* Y4FeSb (space group #15): r2SCAN meta-GGA electronic density of states at the Fermi level N(EF) 0.51 per eV per atom
* KAgIBr6 (space group #1): HSE06 hybrid DFT largest absolute integrated magnetization in any Ag atomic sphere 0.25 μB, largest absolute integrated magnetization in any Br atomic sphere 0.15 μB
* MgMn4Cr2O12 (space group #5): r²SCAN+U+rVV10 energy above hull (E_hull) 90 meV/atom, density ρ 4.42 g/cc
* CaGeIrO5 (space group C2/c): r2SCAN meta-GGA net magnetic moment μ 0.00 Bohr magnetons per atom
* GeMoO5 (space group #14): r²SCAN+rVV10 volume per atom 10.7 Å³ per atom
* indium vanadate (space group #141): r2SCAN meta-GGA hydrostatic pressure coefficient of the energy gap 22.4 meV/GPa, theoretical band gap volume deformation potential -3.76 eV, theoretical direct band gap deformation potential ∂Eg,dir/∂ln V -3.76 eV, incompressibility K 168 GPa [experiment: InVO4 (Cmcm): bulk modulus = 69 GPa (powder, synchrotron X-ray diffraction in a diamond-anvil cell); InVO4 (phase II): pressure slope of the gap = 13.5 meV/GPa (optical absorption)]
* Ga2Se2Te (space group #109), +0.75% biaxial strain in the (001) plane: SOGGA electron effective mass 0.34 m_0
* gallium vanadate (space group #63), at 600 K: r2SCAN meta-GGA κL along a 7.2 W/(m·K), κL along b 5.6 W/(m·K), phonon thermal conductivity parallel to c 5.4 W/(m·K)
* Bi12AlO20 (space group I23): r2SCAN meta-GGA volume-normalised absorption cross-section of a small spherical particle in water over 400–700 nm 0.63 μm²/μm³, volume-normalised absorption cross-section of a small spherical particle in water over 700–1350 nm 1.4 μm²/μm³
* Y2V3Ni (space group #5): r2SCAN meta-GGA maximum magnetic moment on an individual atom 2.00 μB, saturation magnetisation μ_0M_s 0.00 T, magnitude of the spin polarization at the Fermi level 0.00 %, energy of the lowest non-ferromagnetic order relative to the ferromagnetic state -162 meV per magnetic atom
* Os4ZnAl6Si (space group #5): r2SCAN meta-GGA K0 210 GPa
* Sr2YAu2 (space group #127): r2SCAN meta-GGA bare conduction-electron plasma energy Ep 2.57 eV, minimum unscreened plasma energy over polarizations 2.49 eV, lowest-energy plasmon 8.63 eV, quasi-static Q_LSPR (−ε1/ε2) at 633 nm 0.80, solar absorptance at zero transmittance 37 %, luminous transmittance of a 10 nm thick film 38 %
* C10H9BrO3 (space group #4): r²SCAN+rVV10 volume per atom 10.4 Å³ per atom [experiment: volume = 10.93 Å³/atom (173 K, diffraction)]
* UPuN2 (space group #166): HSE06 hybrid DFT theoretical energy band gap 0.00 eV
* InBNP (space group P3m1), at 2.5 GPa: DFT (PBEsol) frequency of the lowest Γ-point optical mode (negative values denote imaginary frequencies) 126.2 cm⁻¹
* Ra3Ni2H12 (space group #164): r2SCAN meta-GGA net magnetic moment μ 0.00 Bohr magnetons per atom
* ScV2Al4 (space group I4/mmm): r2SCAN meta-GGA single-crystal elastic constant C11 203 GPa, single-crystal elastic constant C12 90.9 GPa, single-crystal elastic constant C13 41.2 GPa, single-crystal elastic constant C33 231 GPa, single-crystal elastic constant C44 93.0 GPa, single-crystal elastic constant C66 115 GPa
* ThMn2Si2 (space group I4/mmm), spins up-up-down: HSE06 hybrid DFT (remark: doubtful: it includes the strain energy of another functional's geometry) energy relative to the solution from a ferromagnetic initial guess 213.1 meV per Mn atom
* Ba5(BO3)3Br (space group #20), site: Ba4: r²SCAN+U ΔSCF, scaled to measurement E_abs(Ce³⁺, lowest 4f→5d) 3.45 eV, Ce³⁺ 5d–4f emission energy 2.95 eV
* grossite CA2, Cl substitutional on O (ClO), site 8f at 0.12 0.25 0.65: r²SCAN with HSE06 band edges number of unpaired spins in charge state +1 0.00, number of unpaired spins in charge state 0 1, number of unpaired spins in charge state -1 0.00
* Mg3HgS2Se2 (space group R3m): HSE06 hybrid DFT theoretical direct band gap 2.119 eV
* ZrIrSb (space group #216), -3.6% biaxial strain in the (001) plane, other dimensions held: DFT-LDA theoretical direct band gap 2.321 eV [experiment: unstrained ZrIrSb (F-43m): smallest direct gap = 1.9 eV (powder, diffuse reflectance)]
* Sr3V5O12 (space group #142): r²SCAN+U shifted to the HSE06 gap n(E ⊥ c) at 589 nm 4.41, real part of the refractive index for E ∥ c at 589 nm 2.53
* In3TaO7 (space group #2): HSE06 hybrid DFT net magnetic moment μ 0.00 Bohr magnetons per atom